1T-Ta2CS2 (space group P-3m1)
functional: PBEsol+SOC
high-energy cut-off of the phonon spectrum: 81 meV

CaAl2P2 (space group R-3m)
functional: optB88-vdW
remark: doubtful: the gap is so narrow that the bands may be inverted
direction-averaged hole mass mh (harmonic mean): 0.224 m_e

Ti4NbN5 (space group C2/m)
functional: r²SCAN
Drude plasma frequency: 6.60 eV
r.m.s. Fermi speed: 6.29 ×10⁵ m/s
product of resistivity and mean free path: 7.54 ×10⁻¹⁶ Ω m²
ωp,min: 5.98 eV
maximum plasma frequency: 6.88 eV
best-axis ρλ: 6.96 ×10⁻¹⁶ Ω m²

hafnium manganese boride (HfMn4B2) (space group Cmmm)
functional: r²SCAN
d(log moment)/d(log volume): 1.55
bulk modulus B: 155 GPa

intermetallic ZrTaMnFe (space group F-43m)
functional: r²SCAN
NN Ta–Mn separation: 2.69 Å
NN Zr–Fe separation: 2.69 Å
NN Zr–Mn separation: 2.69 Å

intermetallic In2Sn4Bi (space group Cmmm)
functional: r²SCAN
Drude plasma frequency: 7.40 eV
r.m.s. Fermi speed: 10.8 ×10⁵ m/s
product of resistivity and mean free path: 10.2 ×10⁻¹⁶ Ω m²
ωp,min: 5.41 eV
maximum plasma frequency: 9.25 eV
best-axis ρλ: 6.89 ×10⁻¹⁶ Ω m²

CaAuGe (space group P-6m2), on the lattice of BaAuGe
functional: r²SCAN
computed band gap Eg: 0.00 eV

S1 Se5 Sn1 Zr2 (space group Cm)
functional: HSE06+D3(BJ)
computed minimum direct energy gap: 1.007 eV

titanium zinc carbide (Ti3ZnC) (space group Pm-3m), (111)-oriented surface, top layer a half-occupied layer of C, then Ti3Zn
functional: r²SCAN
change in distance of the outermost C atoms from the slab midplane on relaxation: -0.20 Å

LaVI5O16 (space group P21/c)
functional: B3LYP
atomic volume: 16.5 A^3/atom
experiment: volume = 15.52 Å³/atom (293 K, diffraction)

Br1 C1 La1 N2 (space group P2_1/m), for T = 600 K
functional: r²SCAN
third- to second-order force ratio F3/F2 in percent at classical thermal displacements: 21
4ph percentage of the scattering rate of heat-carrying modes: 15
coherence contribution to lattice thermal conductivity in percent: 15

intermetallic NbRuPtZn (space group I-4m2)
functional: r²SCAN
DOS at EF: 0.34 per eV per atom

Tl3Tm2BiTe6 (space group C2/m)
functional: r2SCAN+rVV10 shifted to the HSE06 gap
long-wavelength index of refraction: 3.43
ε∞: 11.8
refractive index at 589 nm: 4.56
Δn (long-wavelength limit): 0.098
double refraction for 589 nm light: 0.509
direct absorption edge (α = 1 μm⁻¹): 1.67 eV

chromium uranium vanadium oxide (Cr2UVO8) (space group Cmmm)
functional: r2SCAN+U
NV (300 K): 4.3e+19 per cm³
VB1–VB2 splitting in the spin channel of the VBM: 0.47 eV
energy offset to the valence-band maximum of the other spin channel: 1.19 eV

ordered Hg0.5Cd0.5Te (space group Cm), holes in the valence band
functional: HSE06+SOC
300 K Seebeck coefficient when doped to 1e+18 carriers per cubic centimeter: 421 μV/K
300 K Seebeck coefficient when doped to 1e+19 carriers per cubic centimeter: 242 μV/K
300 K Seebeck coefficient when doped to 1e+20 carriers per cubic centimeter: 100 μV/K
300 K Seebeck coefficient when doped to 1e+21 carriers per cubic centimeter: 27 μV/K

Ba2 O4 Si1 (space group Pnma)
functional: r²SCAN
n(Ba 5p) per atom summed over filled states: 5.9
VBM-referenced center of mass of the occupied Ba 5p partial DOS: -10.63 eV
n(Si 3p) per atom summed over filled states: 0.9
VBM-referenced center of mass of the occupied Si 3p partial DOS: -3.25 eV
n(O 2p) per atom summed over filled states: 5.3
VBM-referenced center of mass of the occupied O 2p partial DOS: -1.76 eV

Br12 N1 Sc7 (space group R-3)
functional: r2SCAN+rVV10
E_f: -1.83 eV atom⁻¹

SrZnF4 (001)/hexagonal MoS2 (0001) stack, fit 2
functional: r2SCAN+rVV10 with HSE06 band edges
valence band step from MoS2 to SrZnF4: -4.10 eV
conduction band step from MoS2 to SrZnF4: 2.11 eV

In40O60 glass, Mn at the In position (Mn_In)
functional: HSE06
remark: this method failed its lab check; a learned potential made the glass
site-to-site standard deviation of the ε(+1/0) transition level relative to the valence band maximum: 0.24 eV

intermetallic V4CoIr4 (space group I4/mmm)
functional: r²SCAN
ε2 at 0.5 eV excluding the intraband (Drude) term: 68
ε2 at 0.75 eV excluding the intraband (Drude) term: 47
ε2 at 1 eV excluding the intraband (Drude) term: 45
ε2 at 1.25 eV excluding the intraband (Drude) term: 48
ε2 at 1.5 eV excluding the intraband (Drude) term: 45
ε2 at 2 eV excluding the intraband (Drude) term: 47

potassium thallium gallium fluoride (K2TlGaF6) (space group R-3)
functional: r²SCAN
atomic volume: 17.2 A^3/atom

C14H16N2OPd (space group P-1)
functional: r2SCAN+rVV10
avg. Bader charge (N): -1.28 e
avg. Bader charge (H): 0.05 e
avg. Bader charge (Pd): 0.52 e
avg. Bader charge (C): 0.18 e
avg. Bader charge (O): -1.25 e

RbCdGaBr6 (space group P312)
functional: PBEsol
conduction-band effective mass: 0.55 m_e

monoclinic Nb6C5(131) (space group C2/m)
functional: r²SCAN
energy of oxygen adsorption with the regularized-restored SCAN (r²SCAN) functional: -1.552 eV